Computed values

Calculations on orthorhombic Sr2CuNiN2 (space group Pmmm) with r²SCAN yield a cell volume per atom of 16.9 Å3/atom. When KI (Fm-3m) is measured, the volume is 44.09 Å³/atom (diffraction). With PET-OMAD-S (machine-learned potential), we obtain for B1 KI a cell volume per atom of 43.0 Å3/atom. Calculations on cubic Rb2Te with r²SCAN yield a cell volume per atom of 52.2 Å3/atom. In the lab, AuSb2 (Pa-3) shows a volume of 24.60 Å³/atom (diffraction). With PBE, we obtain for AuSb2 (space group Pa-3) a cell volume per atom of 26.0 Å3/atom. Calculations on orthorhombic SbSeBr (space group Pnma) with vdW-DF-cx yield a cell volume per atom of 28.1 Å3/atom. With r²SCAN, we obtain for trigonal Ba3Mn4Ni2P6 (space group P-3m1) a cell volume per atom of 21.3 Å3/atom. As measured, unstrained Nb (Im-3m) has a volume of 17.98 Å³/atom (diffraction). With PBEsol, we obtain for cubic Nb (space group Im-3m) (biaxial ε∥ = -1.5%, (001) plane) a cell volume per atom of 17.3 Å3/atom. When Na3VS4 (P-421c) is measured, the volume is 22.65 Å³/atom (293 K, diffraction). With r²SCAN, we obtain for cubic Na3VS4 (space group I-43m) a cell volume per atom of 21.7 Å3/atom. With r²SCAN+rVV10, we obtain for tetragonal GeS4 (space group I4_1/amd) a cell volume per atom of 26.7 Å3/atom. With r²SCAN, we obtain for orthorhombic YTaON2 (space group Cmcm) a cell volume per atom of 11.9 Å3/atom. In the lab, unstrained RuAl (Pm-3m) shows a volume of 13.39 Å³/atom (diffraction). With PBEsol, we obtain for CsCl-type RuAl (+0.8% uniaxial deformation along [110]) a cell volume per atom of 13.2 Å3/atom. Calculations on trigonal PdFe2Co (space group P3m1) with MACE-MPA-0 (machine-learned potential) yield a cell volume per atom of 12.9 Å3/atom. Measurements on unstrained Re (P63/mmc) find a volume of 14.71 Å³/atom (diffraction). With PBEsol, we obtain for hcp Re (space group P63/mmc) (-1.2% biaxial strain in the (0001) plane) a cell volume per atom of 14.3 Å3/atom. Calculations on tetragonal InAl2As3 (space group I-4m2) with GFN1-xTB (tight binding) (remark: doubtful: it relaxed to a cell whose proportions differ from the given one's by over 8%) yield a cell volume per atom of 23.0 Å3/atom. With r²SCAN, we obtain for orthorhombic W2Mn3B5 (space group Amm2) a cell volume per atom of 9.4 Å3/atom. Measurements on PbSeO3 (P21/m) find a volume of 15.93 Å³/atom (diffraction). Calculations on PbSeO3 (space group P21/m) with PBE yield a cell volume per atom of 16.9 Å3/atom.